DFT results

La₅ScMg₂ (space group I4/mmm) was studied in r2SCAN meta-GGA, where its absolute value of the nuclear quadrupole coupling constant of magnesium equals 0.678 MHz and its highest Mg NQR frequency equals 0.202 MHz.

Within r2SCAN with HSE06 band edges, an In monovacancy in ZnIn₂SnP₄ (space group I4̄2m) is found to have a number of unpaired electrons in the +1 charge state of 0.00, a number of unpaired electrons in the 0 charge state of 1, a number of unpaired electrons in the -1 charge state of 0.00 and a number of unpaired electrons in the -3 charge state of 0.00.

Within r2SCAN meta-GGA, FeCo₆Si₃ (space group P2₁/m) is found to have a V/N of 10.7 Å3/atom.

Within r2SCAN with spin–orbit coupling, AuN₂Te (space group P1̄) (remark: The undoped crystal's own electrons and holes change the coefficient by 10 μV/K or more up to 10¹⁸ per cm³ at 600 K and up to 10¹⁹ at 900 K, and the second set's often at heavier doping and lower temperature too. Those values hang on the gap, and on giving electrons and holes the same relaxation time. r2SCAN usually makes a gap too narrow. HSE06 gives these bands a gap of 1.13 eV) is found to have a thermopower S (undoped, best-conducting direction, 600 K) of -274 μV/K, a thermopower S (undoped, best-conducting direction, 900 K) of -226 μV/K, an intrinsic Seebeck coefficient along the second most conductive axis at 600 K of 390 μV/K, an intrinsic Seebeck coefficient along the second most conductive axis at 900 K of 293 μV/K, a S (undoped, third-best conducting axis, 600 K) of -666 μV/K and a S (undoped, third-best conducting axis, 900 K) of -482 μV/K.

Within r2SCAN+rVV10, SiO₂/In₂O₃-doped SnO₂ glass (8.5 mol% SiO₂ and 6.4 mol% In₂O₃) (remark: a learned potential made the glass) is found to have a density of 6.25 g cm⁻³.

Within r2SCAN with spin–orbit coupling, CuAuTeSe3 (space group P21/m) (remark: The undoped crystal's own electrons and holes change the coefficient by 10 μV/K or more up to 10¹⁹ per cm³ at 300 K, up to 10²⁰ at 600 K and up to 10²⁰ at 900 K, and the second set's often at heavier doping and lower temperature too. Those values, of which some even have their sign reversed, hang on the gap, and on giving electrons and holes the same relaxation time. r2SCAN usually makes a gap too narrow. HSE06 gives these bands a gap of 0.37 eV) is found to have a thermopower S (undoped, best-conducting direction, 600 K) of -154 μV/K, a thermopower S (undoped, best-conducting direction, 900 K) of -138 μV/K, an intrinsic Seebeck coefficient along the second most conductive axis at 600 K of 32 μV/K and an intrinsic Seebeck coefficient along the second most conductive axis at 900 K of 30 μV/K.

Within r2SCAN meta-GGA, hexagonal diamond silicon (space group P6₃/mmc) (-0.5% [0001] uniaxial strain) is found to have a frequency of the lowest Γ-point optical mode (negative values denote imaginary frequencies) of 107.7 cm-1, a Tr(κ_L)/3 at room temperature of 128.7 W/m-K, a κ_L (⊥ c, 300 K) of 133.1 W/m-K, a lattice contribution to the c-axis thermal conductivity at room temperature of 119.8 W/m-K and a mean κ_lat of the monoisotopic crystal at room temperature of 136.4 W/m-K. Experimentally, unstrained Si (diamond cubic, Fd-3m) has a thermal conductivity of 150 W/(m K) (300 K). Experimentally, unstrained Si (diamond, Fd-3m) has a thermal conductivity of 1.5 W/(cm K).

phosphorene/ZrSSe bilayer was studied in r2SCAN+rVV10 with HSE06 band edges, where its E_c(phosphorene) - E_c(ZrSSe) equals 1.04 eV.

Within PET-OMAD-S (machine-learned potential), PdSi (space group P213) is found to have a polycrystalline longitudinal sound velocity of 5.197 km s⁻¹, a speed of sound (shear waves, polycrystal) of 2.094 km s⁻¹ and a Θ_D (elastic) of 293.5 K.

Sc₂HfO₅ (space group Cmcm) was studied in r2SCAN meta-GGA, where its density equals 5.40 g cm⁻³, its signed distance to the hull of all other phases (positive above) equals 15 meV/atom and its cohesive energy equals 7.40 eV per atom.

CuHgTeCl (space group Pbam) was studied in r2SCAN+rVV10, where its V/N equals 26.4 Å3/atom.

Within PBEsol with spin–orbit coupling, Au₄Al₃ (space group I4/mmm) is found to have an unscreened plasma energy ħω_pl of 4.5 eV, a square root of the mean-square Fermi velocity of 0.95 ×10⁶ m/s, a logarithmic average phonon frequency ω_log of 7.0 meV, an Allen–Dynes root-mean-square phonon frequency ω_2 of 14 meV, a λ⟨(ħω)²⟩ of 65 meV² and a phonon energy ħω where cumulative λ(ω) reaches λ/2 of 5.5 meV.

Ba₂PuZrO₆ (space group Fm3̄m) was studied in r2SCAN+U, where its calculated E_g equals 2.02 eV.

Within r2SCAN+U+rVV10, RbBe₂MnCl₈ (space group P1̄) is found to have a calculated E_g of 0.25 eV.

black P (space group Cmce) was studied in r2SCAN+rVV10 (remark: without LO-TO splitting), where its highest Γ-point phonon frequency equals 477 cm-1. Experimentally, it has a highest zone-centre phonon of 467 cm⁻¹ (orthorhombic A17 black phosphorus, Raman).

LaIrZn₁₁ (space group C2/m) was studied in r2SCAN meta-GGA, where its mean Bader basin volume V_Bader of La equals 21.6 Å³, its mean Bader basin volume V_Bader of Ir equals 20.9 Å³ and its mean Bader basin volume V_Bader of Zn equals 14.8 Å³.

Within r2SCAN with HSE06 band edges, the Ni₂B/GaAs(110) interface (remark: this method failed its lab check) is found to have an n-type SBH of 0.51 eV and a p-type SBH of 0.71 eV.

Within BLYP+SOC, PdNi (space group R3̄m) is found to have a near-Fermi-level density of states (DOS, window half-width ≈ 0.4 eV) of 1.487 states/eV per atom, a maximum site-projected spin moment of 0.792 μB and a largest absolute orbital contribution to an atom's magnetic moment of 0.072 μB.

CaCo₂BP (space group I4mm) was studied in HSE06 hybrid DFT, where its near-Fermi-level density of states (DOS, window half-width ≈ 0.4 eV) equals 0.218 states/eV per atom.

The (112̄0) surface of Ho₃CuSiS₇ (space group P6₃) (Ho (out of HoS) termination above Ho, S (out of HoS) and S) was studied in r2SCAN meta-GGA, where its surface energy γ equals 0.98 J m⁻².

Within HSE06 hybrid DFT, Ca₂Ge₂Sb (space group P4/mbm) is found to have a calculated SOC-corrected band gap of 0.00 eV.

Within r2SCAN meta-GGA, V₄Ni₂C (space group Fd3̄m) is found to have a V/N of 11.5 Å3/atom.

Within r2SCAN meta-GGA, PtAgAu (space group P3m1) is found to have a nearest-neighbour Ag–Ag distance of 2.83 angstrom, a nearest-neighbour Au–Au distance of 2.83 angstrom and a nearest-neighbour Pt–Pt distance of 2.83 angstrom.

K2Mn(SeO4)2·2H2O (space group P-1) was studied in r2SCAN+U, where its absolute value of the nuclear quadrupole coupling constant of manganese equals 15.3 MHz, its highest Mn NQR frequency equals 4.32 MHz, its V_zz at the Se nucleus equals -2.58 ×10²¹ V/m² and its Se-site field-gradient asymmetry parameter equals 0.52.

rock salt zinc oxide (+1.5% [001] uniaxial strain) was studied in DFT (PBEsol), where its calculated E_g^dir equals 2.117 eV. When unstrained ZnO (P63mc) is measured, the band gap is 3.4 eV (298 K).

VZnGa (space group P4/nmm) was studied in r2SCAN meta-GGA, where its bulk modulus B_0 equals 97 GPa.

Pd₅AgP (space group P4/mmm) was studied in r2SCAN meta-GGA, where its ω_p (E ∥ a) equals 5.0 eV and its plasma frequency ω_p along c equals 4.8 eV.

Within DFT (PBEsol), the (11-20) surface of Mg2CdHgSe4 (space group P3m1) (8.6 Å film) is found to have a surface energy γ of 0.33 J m⁻².

Within r2SCAN+rVV10, ordered AgTe₀.₅Se₀.₅ (space group Cm) is found to have a mean Bader basin volume V_Bader of Ag of 22.5 Å³, a mean Bader basin volume V_Bader of Te of 31.9 Å³ and a mean Bader basin volume V_Bader of Se of 28.8 Å³.

An Al atom occupying a Zr lattice site adjacent to a Ga atom occupying a Zr lattice site in monoclinic zirconium dioxide was studied in HSE06 hybrid DFT (remark: the host may rearrange around Al_Zr–Ga_Zr(+1); the host may rearrange around Al_Zr(+1)), where its complex binding energy for Al_Zr⁺ + Ga_Zr⁰ ⇌ (Al_Zr–Ga_Zr)⁺ (energy released on pairing) equals 1.71 eV.

Within r2SCAN+rVV10, Li2Sr5Cl12 (space group C2/m) is found to have a formation enthalpy of -2.71 eV per atom.

LaAuGa₂ (space group Cmcm) was studied in r2SCAN meta-GGA, where its average QTAIM charge of La equals 1.58 e, its average QTAIM charge of Au equals -1.36 e and its average QTAIM charge of Ga equals -0.11 e.